First-principles data

At the r2SCAN+rVV10 level, a film of Rh(111) on CaF₂(111) (remark: this method failed a lab check: a work of adhesion's change between two substrates) shows a work of separation (WoS) of 0.57 J/m², a work of adhesion (lesser of the work of separation and twice the metal surface energy) of 0.57 J/m² and an equilibrium wetting angle θeq of 142 deg.
According to r2SCAN, MoCrP₂ (#194) has a net magnetic moment μ of 0.00 μB/atom.
According to r2SCAN, a self-localized electron in GaAlO₃ (#155) (remark: no self-trapped carrier was found) has an EST of 0.00 eV.
According to r2SCAN, Cu₂ZnSnS₄ (#112) has an ε∞ of 9.32, an ionic contribution to the dielectric constant of 2.54, a refraction index of 3.05, a birefringence δ of 0.007, a sub-bandgap reflectance of 0.257 and an optical polarizability of 27.8 Å³ per formula unit. Experimentally, Cu2ZnSnS4 (I-4) has a refractive index of 1.912 (at 193.7 nm, 300 K, spectroscopic ellipsometry). Experimentally, Cu2ZnSnS4 (I-4) has an electronic permittivity of 7 (room-temperature ellipsometry).
At the r2SCAN + SOC level, SrBiGaO5 (C2/c) shows a 900 K conductivity-to-relaxation-time ratio (undoped) of 0.00048 ×10¹⁸ per Ω m s.
According to PET-OMat-S (machine-learned potential), HfZrCo₂Zn₂ (#38) has a heat of formation of -0.37 eV/atom.
According to r2SCAN, Re₆RhPt (#187) has a small-sphere absorption in water over the 400–700 nm range of 6.4 μm²/μm³ and a small-sphere absorption in water over the 700–1350 nm range of 3.9 μm²/μm³.
According to r2SCAN+U+rVV10, Cu₂CoBr₆ (#72) has a heat of formation of -0.42 eV/atom.
According to r2SCAN, Sr₂CaUN₄ (#10) has a r2SCAN band gap before spin-orbit correction of 1.26 eV.
According to PBEsol, CaZrGeO5 (C2/c) has an average volume per atom of 13.3 A^3/atom.
According to Stillinger-Weber (force field), Cd6S5Se (C222) has a minimum optical phonon frequency ω_min at the Γ point (imaginary modes negative) of 100.8 1/cm.
At the r2SCAN level, BaSrAu₁₀ (#47) shows a lightness in the CIE L*a*b* color space of 80, a color coordinate a* of 5, a b* value of 12 and a C* of 13.